Compound	Symmetry	Theory	Result	experiment
InMg5Rh4	P4/mmm, No. 123	r2SCAN	mean atomic volume 16.1 Å³/atom	-
CInYb3	Pm-3m, No. 221	r2SCAN	shortest Yb–C bond length 2.44 angstrom; shortest Yb–In bond length 3.46 angstrom	-
Cd2STe2Zn	Cm, No. 8	PBEsol	formation enthalpy -0.47 eV atom⁻¹	-
Ca2MoO6Sn	P21/c, No. 14	r2SCAN	electron band mass 4.50 m₀	-
Co3LiNi4Si14	Immm, No. 71	r2SCAN	formation enthalpy -0.39 eV atom⁻¹	-
Ag5SbS4	Cmc21	r2SCAN+D3	mean atomic volume 20.5 Å³/atom	volume 21.06 Å³/atom (diffraction)
K2NiF4-type Ba2O4Sn	-	r2SCAN, quasi-harmonic to first order	thermal expansion coefficient along the c axis at 300 K calculated with r2SCAN 10.6 ppm/K	-
MgNi4Sc5	P4/mmm, No. 123	r2SCAN	optical reflectivity R at 450 nm 37 %; optical reflectivity R at 550 nm 40 %; optical reflectivity R at 633 nm 43 %; optical reflectivity R at 650 nm 44 %	-